Calculated properties

HSE06 predicts that a substitutional Pd impurity (Pd_C) in diamond (carbon) has a (2−/−) charge transition level above the VBM of 4.94 eV and a (2−/−) charge transition level below the CBM of 0.36 eV. r2SCAN predicts that tetragonal BaAu3Ge in P4/nmm has an E_f of -0.6 eV/atom. r2SCAN gives tetragonal Fe7Ga in I4/mmm an average vacancy-set energy of 1.75 eV. HSE06 gives NaRhGa in P4/nmm an elastic tensor component C33 of 35.98 GPa, an elastic tensor component C44 of 5.25 GPa and a νH of 0.285. r2SCAN predicts that orthorhombic Ca3Cu4Si4 in Immm has an average QTAIM charge of Ca of 1.40 e, an average QTAIM charge of Cu of -0.47 e and an average QTAIM charge of Si of -0.58 e. HSE06 predicts that a C-for-O substitution neighboring a Sn-for-In substitution (C_O–Sn_In) in bixbyite indium oxide has a magnetic moment (q = +2) of 1 μB and a magnetic moment (q = 0) of 1 μB. r2SCAN gives hexagonal LaRhSn in P-62m a r2SCAN electron-phonon resistivity at 300 K in the lowest-resistivity direction of 93.43 μΩ·cm, a maximum-to-minimum directional resistivity ratio from the r²SCAN functional of 1.41, a phonon contribution to the resistivity at 77 K (Ziman formula, r2SCAN meta-GGA) of 23.36 μΩ·cm, a r2SCAN relative temperature coefficient of the electron-phonon resistivity, d(ln ρ)/dT, at 300 K of 0.346 % per K, a r2SCAN Drude scattering time τ at 300 K of 5.7 fs and a r2SCAN plasma frequency of 2.72 eV. r2SCAN gives orthorhombic AlCrS3 in Pnma a volume per atom of 21 Å³/atom. r²SCAN+rVV10 gives InF in I4/mmm (remark: without LO-TO splitting) a top zone-centre optical mode of 310 cm^-1. r2SCAN predicts that F on N's site in amorphous Al3O3N (mean over sites) (remark: the same calculation in HSE06 failed its lab check in oxides; a learned potential made the glass) has a (+/2+) charge transition level above the VBM of 3.09 eV, a (0/+) charge transition level above the VBM of 2.27 eV, a (−/0) charge transition level above the VBM of 3.88 eV and a (0/2+) charge transition level above the VBM of 2.68 eV. r²SCAN+rVV10 gives the Au(111)/monolayer MoSSe (S side down) junction an unrelaxed work of separation W_sep of 0.634 J/m², a vertical separation dz at the interface of 2.85 angstrom, a WF of the contact of 5.35 eV and a shift of the vacuum level caused by the 2D overlayer of -1.20 eV. r2SCAN predicts that Zr2Ir3Al9 in Cmcm has a bulk modulus K of 160 GPa. r2SCAN gives orthorhombic YScRh in Pnma an electronic density of states at the Fermi level N(EF) of 0.74 per eV per atom. r²SCAN+DMFT at 600 K with a fixed double counting, paramagnetic gives monoclinic CoNi3Si4 in Pm a DMFT gap in the paramagnetic phase of 0.0 eV, a DMFT mass enhancement of 1.10, a DMFT electronic specific heat coefficient per formula unit of 5.0 mJ/(mol K²), a largest instantaneous local magnetic moment along one axis from DMFT of 1.28 μB and a largest long-lived local moment of the paramagnet along a single axis from dynamical mean-field theory of 0.10 μB. HSE06 gives vacancy-ordered double perovskite cesium hexachloroplatinate (under uniaxial strain of +0.8% in the [110] direction) a calculated band gap Eg of 3.5 eV. Experimentally, unstrained Cs2PtCl6 (Fm-3m) has an optical gap of 2.16 eV (powder). r2SCAN predicts that monoclinic Mg2In6Ga in C2/m has an electronic density of states at the Fermi level N(EF) of 0.40 per eV per atom. HSE06 predicts that rhombohedral RuSiP3O11 in R-3c has a calculated band gap Eg of 2.5 eV. r²SCAN+rVV10 predicts that cubic ScPdSb(110) deposited on fluorite CaF2(110) has an ideal work of separation of 0.78 J/m², a minimum interfacial distance of 2.05 angstrom and a dipole-induced potential shift at the interface of 2.61 eV. r²SCAN with HSE06 band edges predicts that interstitial H in Ti2RhIrAs2 in Pm (in the growth that favours it most) has a formation energy with the Fermi level at midgap of 1.98 eV. r²SCAN with HSE06 band edges gives a native N interstitial (N_i) in beta-strontium cyanamide (growth conditions most conducive to defect formation) a formation energy with the Fermi level at midgap of 4.55 eV. PET-OMat-S (machine-learned potential) predicts that cubic Hf3SnO8 in P-43m has a lowest zone-centre optic mode frequency (negative when imaginary) of 94.97 cm^-1. r²SCAN+rVV10 gives monoclinic K2Pm2ZrS6 in C2/m a K 3p orbital occupancy per atom of 6.0, an occupied K 3p band center relative to the valence band maximum of -12.76 eV, a Pm 5d orbital occupancy per atom of 1.8, a Zr 4d orbital occupancy per atom of 2.5, a S 3p orbital occupancy per atom of 4.8 and an occupied S 3p band center relative to the valence band maximum of -1.54 eV. r2SCAN gives pyrochlore-type lanthanum zirconate a largest phonon frequency in the Brillouin zone of 747 cm^-1, an average phonon frequency ⟨ω⟩ of 310 cm^-1, an equivalent Debye temperature for the first phonon frequency moment of 594 K, a maximum phonon gap width Δω_max of 96 cm^-1, a phonon zero-point energy EZP of 57.6 meV/atom and a gravimetric heat capacity at constant volume (298 K) of 0.389 J g⁻¹ K⁻¹. r2SCAN gives orthorhombic Cu2InGaSe2O2 in Fmm2 a lowest zone-centre optic mode frequency (negative when imaginary) of -32.89 cm^-1.